We ran r2SCAN+rVV10 on Sr2MnSbSe5 in Cmc21, No. 36 and found that its mean Bader charge (Sr) is 1.52 e, its mean Bader charge (Mn) is 1.08 e, its mean Bader charge (Sb) is 1.04 e and its mean Bader charge (Se) is -1.03 e.

When substitutional Ta on the Sc site (Ta(Sc)) (site 2 of 3) in LaSc3Zn4 in P4/mmm, No. 123 (sublattice concentration 1/12) is calculated with DFT (r2SCAN), the substitution energy is 2.01 eV.

When BaIrAs2 in Cmcm, No. 63 is calculated with DFT (r2SCAN), the field gradient Vzz (Ba) is 1.54 ×10²¹ V/m², the field gradient's asymmetry (Ba) is 0.55, the quadrupole coupling size (Ba) is 8.77 MHz and the highest NQR line (Ba) is 4.60 MHz.

We ran HSE12s on B20-type MnGe (-1.5% uniaxial strain parallel to [001]) and found that its calculated band gap is 0.00 eV. When unstrained MnGe (P213) is measured, the band gap is 0 eV (a metal, no gap).

When a (10-2) slab of Pr3Re2O9 in P-1, No. 2 is calculated with DFT (r2SCAN) (remark: 4f levels left out), the surface semilocal electron affinity is 4.44 eV and the surface semilocal ionisation energy is 4.85 eV.

We ran r2SCAN+rVV10 on CdAlSbS in R3m, No. 160 and found that its rms displacement at 298 K (Cd, c) is 0.118 Å, its rms displacement at 298 K (Cd, perpendicular to c) is 0.136 Å, its rms displacement at 298 K (Al, c) is 0.108 Å, its rms displacement at 298 K (Al, perpendicular to c) is 0.107 Å, its rms displacement at 298 K (Sb, c) is 0.106 Å and its rms displacement at 298 K (Sb, perpendicular to c) is 0.102 Å.

We ran DFT (r2SCAN) on Mg3Ga3Sn in P63/m and found that its width of hyperbolic range is 0.00 eV and its mean interband ε2 from 800 to 2500 nm is 95.

We ran r2SCAN+U on BaVAs2O8 in P21/c, No. 14 (at a temperature of 600 K) and found that its frequency below which heat is carried (50%) is 39 cm-1 and its frequency below which heat is carried (90%) is 356 cm-1.

We ran rVV10 on Ti2TaS5Se in P3m1, No. 156 (at 1.5 GPa) and found that its density of states within about 0.2 eV of the Fermi level is 0.357 states/eV per atom.

We ran r2SCAN shifted to the HSE06 gap on BaPdO3 in P63/mmc, No. 194 and found that its refractive index at 589 nm (across c) is 2.34 and its refractive index at 589 nm (along c) is 2.63.

We ran DFT (LDA) on LiZnCl3 in Cmc21, No. 36 and found that its lowest optical phonon at the zone centre (negative if imaginary) is 50.21 cm⁻¹.

When Pb5SO8 in P21/c, No. 14 ((001) biaxial strain, ε = -2%) is calculated with HSEsol+SOC, the calculated smallest direct gap is 3.141 eV.

We ran DD-RSH-CAM on substitutional Li on the Hg site (Li(Hg)) in Mg2HgTe3 in Cc, No. 9 (remark: further charges may be stable) and found that its transition level above valence band (+1/-1) is 0.23 eV and its transition level below conduction band (+1/-1) is 2.33 eV.

We ran DFT (r2SCAN) on Ba2RhRuO6 in C2/m, No. 12 and found that its net moment is 0.00 μB/atom.

When Cs2KAmCl6 in Fm-3m, No. 225 is calculated with r2SCAN+rVV10, the mean electron mass is 18.00 m_e.

When Sr3Ni2Cu2Sb4 in P-3m1 is calculated with r2SCAN+rVV10, the reflectance (450 nm) is 41 %, the reflectance (550 nm) is 38 %, the reflectance (633 nm) is 31 % and the reflectance (650 nm) is 30 %.